compound & method & unit-cell volume \\
\hline
GdPd (Cmcm, 8 atoms per cell, diffraction) & experiment & 179.3 Å³, or 22.41 Å³ per atom \\
CsNO3 (high-temperature cubic, Pa-3, Z = 8, above 161 C) & experiment & 724.2 Å³, or 18.10 Å³ per atom \\
EuFBr (PbFCl type, P4/nmm, Z = 2) & experiment & 130.2 Å³, or 21.69 Å³ per atom \\
AgMo6S8 (rhombohedral, R-3, 45 atoms per cell, hexagonal axes) & experiment & 814.7 Å³, or 18.10 Å³ per atom \\
ZrSiO4 (scheelite-type, I41/a, Z = 4, high-pressure phase) & experiment & 234.5 Å³, or 9.77 Å³ per atom \\
KGdS2 (R-3m, hexagonal axes, 12 atoms per cell, 293 K, diffraction) & experiment & 315.5 Å³, or 26.29 Å³ per atom \\
Tb2Ti3Si4 (P41212, 36 atoms per cell, diffraction) & experiment & 632 Å³, or 17.55 Å³ per atom \\
TiPd3 (Pm-3m, Z = 1, diffraction) & experiment & 55.74 Å³, or 13.94 Å³ per atom \\